O$_5$RuSr (space group P-1, triclinic) by r²SCAN → largest atomic moment 0.80 μB, magnetisation 0.00 T, lead of parallel spins over the best other order -9 meV per magnetic atom
Co$_2$Fe$_2$Rh (space group R-3m, rhombohedral) by r²SCAN → largest atomic moment 3.08 μB, magnetisation 2.06 T, size of the spin polarisation at Fermi level 45 %, lead of parallel spins over the best other order 205 meV per magnetic atom
Co$_2$In$_4$SbZr$_4$ (space group P2/m, monoclinic) by r²SCAN → largest atomic moment 1.24 μB, magnetisation 0.00 T, size of the spin polarisation at Fermi level 0.00 %, lead of parallel spins over the best other order -59 meV per magnetic atom
CaPd$_6$S$_6$Se$_2$Ti (space group R-3, rhombohedral) by r²SCAN → largest atomic moment 0.64 μB, magnetisation 0.00 T, size of the spin polarisation at Fermi level 0.00 %, lead of parallel spins over the best other order -9 meV per magnetic atom
FeCrTeO6 (space group P42nm) by r²SCAN → largest atomic moment 3.90 μB, magnetisation 0.25 T, lead of parallel spins over the best other order -76 meV per magnetic atom
NaSr5Mn6O18 (space group P63) by r²SCAN → largest atomic moment 2.30 μB, magnetisation 0.00 T, size of the spin polarisation at Fermi level 0.00 %, lead of parallel spins over the best other order -84 meV per magnetic atom
Co$_3$Ge (space group Fm-3m, cubic) by r²SCAN → largest atomic moment 1.86 μB, magnetisation 1.15 T, size of the spin polarisation at Fermi level 54 %, lead of parallel spins over the best other order 114 meV per magnetic atom
MnS$_4$Sc$_2$ (space group Fd-3m, cubic) by r²SCAN → largest atomic moment 4.22 μB, magnetisation 0.00 T, lead of parallel spins over the best other order -7 meV per magnetic atom; vs lab value: ordered moment 5.27 μB (cubic spinel, single crystal, for Mn, 1.38 K, single-crystal neutron diffraction refinement)